First-principles data

Compound	Space group	Case	Method	Result	experiment
Ti3Cu2 intermetallic	I4/mmm	-	r2SCAN with the coupling to phonons	linear specific heat coefficient γel (r2SCAN, incl. any SOC correction) 44.55 mJ/(mol K²)	Cu0.4Ti0.6 (alloy, amorphous): Sommerfeld coefficient 4.79 mJ/(mol K²) (melt-spun ribbon, pulse calorimetry)
YB2C2	P4/mbm	-	r2SCAN with the coupling to phonons	linear specific heat coefficient γel (r2SCAN, incl. any SOC correction) 3.17 mJ/(mol K²)	Sommerfeld coefficient 3.15 mJ/(mol K²) (below 1.6 K, by heat capacity, on a textured polycrystal)
hexagonal niobium diboride	-	-	r2SCAN with the coupling to phonons	linear specific heat coefficient γel (r2SCAN, incl. any SOC correction) 4.24 mJ/(mol K²)	Sommerfeld coefficient 2.331 mJ/(mol K²)
body-centered cubic molybdenum	-	-	r2SCAN with the coupling to phonons	linear specific heat coefficient γel (r2SCAN, incl. any SOC correction) 1.82 mJ/(mol K²)	Sommerfeld coefficient 1.83 mJ/(mol K²)
palladium silicide (Pd4Si)	Cmmm	-	r2SCAN with the coupling to phonons	linear specific heat coefficient γel (r2SCAN, incl. any SOC correction) 4.92 mJ/(mol K²)	Pd4Si (amorphous): Sommerfeld coefficient 1.55 ×10⁻⁴ k_B/K per atom (specific heat)
LaRuSi3	I4mm	-	r2SCAN with the coupling to phonons	linear specific heat coefficient γel (r2SCAN, incl. any SOC correction) 6.75 mJ/(mol K²)	Sommerfeld coefficient 6.5 mJ/(mol K²) (at a low temperature, by relaxation calorimetry, on a polycrystal)
rock-salt ScS	Fm-3m	spin-orbit: if heavy	r2SCAN with the coupling to phonons	linear specific heat coefficient γel (r2SCAN, incl. any SOC correction) 4.51 mJ/(mol K²)	Sommerfeld coefficient 5.16 mJ/(mol K²) (below 9 K, from the specific heat, on a polycrystal)
yttrium rhodium boride (YRh4B4)	P4_2/nmc	spin-orbit: if heavy	r2SCAN with the coupling to phonons	linear specific heat coefficient γel (r2SCAN, incl. any SOC correction) 21.67 mJ/(mol K²)	Sommerfeld coefficient 21.96 mJ/(mol K²) (CeCo4B4 type, heat capacity)
Ti2AlC MAX phase	P63/mmc	-	r2SCAN with the coupling to phonons	linear specific heat coefficient γel (r2SCAN, incl. any SOC correction) 3.30 mJ/(mol K²)	Sommerfeld coefficient 4.6 mJ/(mol K²) (MAX phase, low-temperature heat capacity)
hcp Mg	P63/mmc	-	r2SCAN with the coupling to phonons	linear specific heat coefficient γel (r2SCAN, incl. any SOC correction) 1.09 mJ/(mol K²)	Sommerfeld coefficient 1.36 mJ/(mol K²) (low-temperature specific heat)
ω-zirconium	-	-	r2SCAN with the coupling to phonons	linear specific heat coefficient γel (r2SCAN, incl. any SOC correction) 3.11 mJ/(mol K²)	Zr (P63/mmc): Sommerfeld coefficient 2.91 mJ/(mol K²)
β-wolfram	-	-	Eliashberg theory (on r2SCAN's linear response, with PBEsol's spin-orbit correction)	linear specific heat coefficient γel (r2SCAN, incl. any SOC correction) 0.84 mJ/(mol K²); anisotropic Eliashberg Tc with the r2SCAN functional (incl. SOC correction, if any) 0.0 K; λep 0.25; Tc (isotropic Migdal–Eliashberg) 0.0 K; r2SCAN λ⟨ω²⟩ with spin-orbit correction where applied 94 meV²; r2SCAN logarithmically averaged phonon energy ħω_log, with the spin-orbit coupling correction if any 18.0 meV	superconducting temperature 3.1 K (β); W (bcc, Im-3m): Sommerfeld coefficient 0.9 mJ/(mol K²), electron–phonon coupling constant 0.25